First-principles data

tetragonal ordered MgSe0.5S0.5 (No. 115) / GW (G₀W₀@HSE06) / theoretical electronic band gap 5.05 eV
orthorhombic W3O5 (tungsten oxide) (No. 62) / HSE / theoretical electronic band gap 0.53 eV
orthorhombic BiScS3 (bismuth scandium sulfide) (No. 62) / HSE / theoretical electronic band gap 2.17 eV
tetragonal Be2PbSiP4 (No. 82) / HSE / theoretical electronic band gap 0.62 eV
monoclinic TaTiW4 intermetallic (No. 12), -0.8% axial strain in the [010] direction / PBEsol+DMFT / theoretical electronic band gap 0.00 eV
tetragonal ZrIn2Ga intermetallic (No. 139), (100)-oriented surface, 8.2 Å thin film / HSE / theoretical electronic band gap 0.00 eV
monoclinic LaSeS (No. 14) / HSE / theoretical electronic band gap 0.32 eV
monoclinic Hg(AsF6)F (No. 14) / r²SCAN+rVV10 / theoretical electronic band gap 3.22 eV
tetragonal Zr2VC2N (No. 139) / HSE / theoretical electronic band gap 0.00 eV
trigonal Ca3Be2Cu2As4 (calcium beryllium copper arsenide) (No. 164) / SCAN / theoretical electronic band gap 0.00 eV
Rb3Sr2US6 (C2/m) / HSE / theoretical electronic band gap 2.82 eV
rhombohedral Cr3Mo3Ge2 (chromium molybdenum germanide) (No. 148), 2/2 SL / r²SCAN+rVV10 / theoretical electronic band gap 0.00 eV
cubic La3InS (lanthanum indium sulfide) (No. 221) / M06-SX / theoretical electronic band gap 0.00 eV
tetragonal Li2SrSiTe4 (No. 121) / HSE06+D3 / theoretical electronic band gap 1.11 eV
orthorhombic rhodium bromide (No. 62) / r²SCAN+U+rVV10 / theoretical electronic band gap 1.25 eV
monoclinic yttrium ultraphosphate (No. 15) / HSE / theoretical electronic band gap 7.50 eV
SiI3 (R-3) / r²SCAN / theoretical electronic band gap 3.32 eV
monoclinic Au4Ag2Cd3 intermetallic (No. 12), -1.6% isotropic strain within the (010) plane / HSE / theoretical electronic band gap 0.00 eV
orthorhombic MgZnGe2As4 (No. 17) / HSE / theoretical electronic band gap 0.00 eV
AgAu4SbSn2 (Pmm2) / SG4 / theoretical electronic band gap 0.00 eV
CdGa2Se4 (P-42m), on the lattice of CdGa2S4 / HLE16 / theoretical electronic band gap 2.15 eV; vs experiment: unstrained CdGa2Se4 (I-4): band gap = 2.43 eV
monoclinic RbKSiSeS2 (No. 12) / r²SCAN+rVV10 / theoretical electronic band gap 2.86 eV
orthorhombic Cs2NaTaSe4 (cesium sodium tantalum selenide) (No. 70) / r²SCAN+rVV10 / theoretical electronic band gap 2.57 eV
Hg2SnSiBi4 (I-4) / MS0 / theoretical electronic band gap 0.00 eV
orthorhombic barium trisulfide (No. 41), +2.4% uniaxial deformation along [010], cell otherwise fixed / HSE / theoretical electronic band gap 2.22 eV; vs experiment: BaS3 (P-421m): band gap = 2.51 eV (nanostructure, diffuse reflectance)
rhombohedral LaTiP2 (lanthanum titanium phosphide) (No. 166), keeping the LaScP2 lattice / HSE / theoretical electronic band gap 0.00 eV
monoclinic LaHfTaN3 (lanthanum hafnium tantalum nitride) (No. 11) / r²SCAN / theoretical electronic band gap 0.00 eV
orthorhombic KH2Te (No. 63) / HSE / theoretical electronic band gap 0.00 eV
monoclinic Sr2CoSbO6 (No. 14) / HSE / theoretical electronic band gap 2.82 eV
orthorhombic Sr2TlSi2 (strontium thallium silicide) (No. 65) / r²SCAN / theoretical electronic band gap 0.00 eV
rhombohedral Fe2Co3 intermetallic (No. 166), (10-11)-oriented surface, 8.5 Å thin film / r²SCAN (remark: not the ground state) / theoretical electronic band gap 0.00 eV
tetragonal Cs2GeI2Br2 (No. 139) / HSE / theoretical electronic band gap 1.76 eV